How well do first-principles methods describe scheelite-type PbMoO4?

C66
- calculated, HSE: 33.6 GPa
- calculated, LDA: 47.1 GPa
- calculated, GGA-PBEsol: 40.2 GPa
- calculated, SCAN: 41.4 GPa
- calculated, GGA-PBE: 31.9 GPa
- calculated, r²SCAN: 39.6 GPa
- calculated, vdW-DF2: 34.1 GPa
- calculated, optB88-vdW: 40.1 GPa
- calculated, AM05: 35.8 GPa
- calculated, PBE0: 34.2 GPa
- calculated, rVV10: 40.5 GPa
- calculated, optB86b-vdW: 40.6 GPa
- calculated, BEEF-vdW: 30.9 GPa
- calculated, LAK: 37.6 GPa
- experiment: 33.7 GPa (wulfenite, 298 K)
- experiment: 35.4 GPa (single crystal, 293 K)

Thermal expansion at 300 K
- calculated, PBEsol, quasi-harmonic to first order: 17.6 10⁻⁶/K
- calculated, PET-OMAD-S (machine-learned potential): 16.31 10⁻⁶/K
- calculated, GGA-PBEsol: 15.78 10⁻⁶/K
- experiment: 18.7 10⁻⁶/K (powder, 298 to 1173 K, high-temperature X-ray diffraction)

Formation energy
- calculated, HSE06+D3: -1.772 eV/atom
- calculated, r²SCAN+rVV10: -2.002 eV/atom
- calculated, MS2: -1.801 eV/atom
- calculated, vdW-DF-C09: -2.092 eV/atom
- calculated, GGA-PBE: -1.839 eV/atom
- calculated, LDA: -2.07 eV/atom
- calculated, B3LYP: -1.986 eV/atom
- calculated, r²SCAN+U: -1.881 eV/atom
- calculated, GGA-PBEsol: -1.869 eV/atom
- calculated, optB88-vdW: -2.045 eV/atom
- calculated, vdW-DF-cx: -1.878 eV/atom
- calculated, HSE: -1.777 eV/atom
- calculated, PBE0: -1.794 eV/atom
- calculated, r²SCAN: -1.974 eV/atom
- experiment: -1051.9 kJ/mol, or -1.817 eV/atom (formation enthalpy, wulfenite, 298.15 K)
- experiment: -1060 kJ/mol, or -1.83 eV/atom (formation enthalpy, solution calorimetry)
- experiment: -1052.3 kJ/mol, or -1.8177 eV/atom (formation enthalpy, wulfenite, 298 K)
- experiment: -1049 kJ/mol, or -1.812 eV/atom (formation enthalpy, tetragonal)

C12
- calculated, PET-OMat-S (machine-learned potential): 61.13 GPa
- calculated, PET-OMAD-S (machine-learned potential): 67.01 GPa
- calculated, LDA: 83.2 GPa
- calculated, GGA-PBE: 58.6 GPa
- calculated, LAK: 72.1 GPa
- calculated, HSE: 65.3 GPa
- calculated, vdW-DF-cx: 68.9 GPa
- calculated, r²SCANh: 72.4 GPa
- calculated, B3LYP: 61.3 GPa
- calculated, PBE0: 66.3 GPa
- calculated, GGA-PBEsol: 69.99 GPa
- calculated, r²SCAN0: 74.7 GPa
- calculated, r²SCAN: 70.9 GPa
- calculated, vdW-DF2: 57.7 GPa
- experiment: 68.3 GPa (experiment of Coquin 1971)

Transverse speed of sound
- calculated, PET-OMat-S (machine-learned potential): 1.868 km/s
- calculated, GGA-PBEsol: 1.959 km/s
- calculated, PET-OMAD-S (machine-learned potential): 1.889 km/s
- calculated, r²SCAN: 1.96 km/s
- experiment: 1.899 km/s (298 K, Hill average from single-crystal elastic constants, ultrasonic pulse)
- experiment: 1.876 km/s (298 K, Hill average from single-crystal elastic constants, ultrasonic pulse)

C11
- calculated, PBE0: 105 GPa
- calculated, SCAN: 99.1 GPa
- calculated, AM05: 105 GPa
- calculated, vdW-DF2: 97.6 GPa
- calculated, HSE: 104 GPa
- calculated, r²SCAN+rVV10: 120 GPa
- calculated, r²SCAN: 113 GPa
- calculated, MS2: 115 GPa
- calculated, LAK: 110 GPa
- calculated, GGA-PBEsol: 114 GPa
- calculated, vdW-DF-cx: 113 GPa
- calculated, LDA: 126 GPa
- calculated, GGA-PBE: 98 GPa
- calculated, revPBE: 81.7 GPa
- experiment: 107.2 GPa (single crystal)
- experiment: 109 GPa (ultrasound velocities)
- experiment: 108 GPa (wulfenite, single crystal, 298 K)
- experiment: 109.2 GPa (single crystal)

Bulk modulus
- calculated, r²SCAN, Reuss's bound at 300 K: 69.6 GPa
- calculated, LAK: 75.9 GPa
- calculated, HSEsol: 78.1 GPa
- calculated, PBE0: 71 GPa
- calculated, vdW-DF3-opt2: 73.7 GPa
- calculated, GGA-PBE: 65.1 GPa
- calculated, revTPSS: 70.8 GPa
- calculated, HSE: 70 GPa
- calculated, GGA-PBEsol: 74.71 GPa
- calculated, optB88-vdW: 72.8 GPa
- calculated, PBE+U: 65.1 GPa
- calculated, rVV10: 74.4 GPa
- calculated, LDA: 83.4 GPa
- calculated, r²SCAN: 76 GPa
- experiment: 64 GPa (scheelite type, 298 K, K' fixed at 4)
- experiment: 70.8 GPa (wulfenite, single crystal, 298 K, adiabatic)
- experiment: 70.71 GPa (298 K, adiabatic, Hill average from single-crystal elastic constants, ultrasonic pulse)

Lattice constant c
- calculated, RPBE: 12.62 Å
- calculated, revTPSS: 12.06 Å
- calculated, HSEsol: 11.93 Å
- calculated, LDA: 11.71 Å
- calculated, SCAN: 12.01 Å
- calculated, HSE: 12.17 Å
- calculated, optB86b-vdW: 12.1 Å
- calculated, vdW-DF-cx: 12.04 Å
- calculated, GGA-PBEsol: 11.96 Å
- calculated, GGA-PBE: 12.31 Å
- calculated, optB88-vdW: 12.16 Å
- calculated, revPBE: 12.54 Å
- calculated, r²SCAN: 12.07 Å
- calculated, B3LYP: 12.33 Å
- experiment: 12.107 Å (scheelite type)
- experiment: 12.1 Å (wulfenite)

Grüneisen parameter at 300 K
- calculated, PBEsol, quasi-harmonic to first order: 1.72
- calculated, PET-OMAD-S (machine-learned potential): 1.512
- calculated, GGA-PBEsol: 1.573
- experiment: 1.362 (298 K, Hill average from single-crystal elastic constants, ultrasonic pulse)
- experiment: 1.393 (298 K, Hill average from single-crystal elastic constants, ultrasonic pulse)

Entropy at 300 K
- calculated, GGA-PBEsol: 159.4 J/(K mol PbMoO4)
- calculated, PET-OMAD-S (machine-learned potential): 162.9 J/(K mol PbMoO4)
- experiment: 166.1 J/(mol K) (standard entropy, wulfenite, 298.15 K)
- experiment: 39.7 cal/(mol K) (standard entropy, 298 K)
- experiment: 38.5 cal/(mol K) (standard entropy, single crystal, 298 K)
- experiment: 160.9 J/(mol K) (standard entropy, 298.15 K, low-temperature heat capacity)